First-principles data

Compound  Space group  Theory  Volume [Å³ per atom]  measured
La2Ti2O7  P21  DFT-r2SCAN  12.7  volume 12.65 Å³/atom (diffraction)
rhombohedral Pt3TeSe5  R3, no. 146  r²SCAN+D3(BJ)  21.5  -